ScRhIrSi2 (P4/nmm, tetragonal) by GGA-PBEsol -> V/N 15 A^3/atom
Hf3Ti (Pm-3m) by PW91 (remark: doubtful: it includes the strain energy of another functional's geometry) -> mixing energy relative to Hf and Ti in the Fm-3m structure 21.87 meV per atom
pyrite-type FeSe2, temperature: 300 by Boltzmann equation in PET-MAD, on a structure that the potential relaxed and DFT didn't -> mean phonon thermal conductivity κph at room temperature from the Peierls-Boltzmann equation with a learned interatomic potential 23.22 W/m-K, κL along the highest-κL direction (BTE, MLIP, 300 K) 23.22 W/m-K, phonon thermal conductivity κph in the direction where it is lowest, from the Boltzmann equation with an ML potential at room temperature 23.22 W/m-K, κph anisotropy ratio (max/min, 300 K, MLFF + BTE) 1.00, isotropic average of κl at room temperature in the absence of isotopic disorder (MLFF-based Boltzmann transport calculation) 28.09 W/m-K, avg. phonon linewidth/frequency (300 K, BTE, ML potential) 0.2 %; vs lab value: FeSe2 (Pnnm): thermal conductivity 7.96 W/(m K) (polycrystal, 99.7% dense, 300 K, less the electrons' part, laser flash)
Ti4Al2CN (P-3m1, trigonal) by r²SCAN -> enthalpy of formation -1.0 eV/atom
Ca in 30 nm of Ga19In17N36 by drift-diffusion with HSE06 capture coefficients and radiative matrix elements -> common logarithm of the IQE at 10 amperes per square centimeter 1.90 %
Si3H (P-3m1, trigonal), ultrathin sheet, layer count 1 by LDA -> cleavage energy 0.2 J m⁻²
Y2CuO4 (Cmce) by r2SCAN+rVV10 -> net magnetization 0.0 μB/atom
K2NaFeO2 (P4/nmm, tetragonal), double counting: fixed, kelvin: 1200 by PBEsol+DMFT at 1200 K with a fixed double counting, paramagnetic -> maximum single-axis long-lived local moment of the paramagnetic phase from DMFT 3.0 μ_B, largest instantaneous local magnetic moment along one axis from DMFT 3.10 μ_B
Rb2Ag2GeSe4 (Ibam) by r2SCAN+rVV10 -> V/N 28 A^3/atom
Rb2BeSiO4 (F-43m, cubic) by r²SCAN -> density ρ 4.20 g/cc, decomposition energy (negative if stable) -11 meV per atom, E_coh per atom 5.29 eV/atom
TlI5 (P-1) by r2SCAN+rVV10 -> net magnetization 0.0 μB/atom
C (Fd-3m), -0.8% uniaxial strain along [001] by PET-OMat-S (machine-learned potential) -> elastic strain energy 1.043 meV per atom, axial stress under uniaxial loading (tensile positive) -7.536 GPa
MgSc2S4 (Fd-3m, cubic) by r2SCAN+D3 -> enthalpy of formation -2.1 eV/atom
CaZnO2 (R-3m, rhombohedral) by r²SCAN -> enthalpy of formation -2.3 eV/atom
PdPtAu (P4mm, tetragonal) by GGA-PBE -> density ρ 16.99 g/cc, decomposition energy (negative if stable) 10 meV per atom, E_coh per atom 4.14 eV/atom, D(EF) 1.09 per eV per atom
SrCuTeF (P4/nmm, tetragonal) by r2SCAN+rVV10 with independent particles and HSE06's gap, where absorption reaches 1 per μm -> absorption onset (α = 1 μm⁻¹) 2.99 eV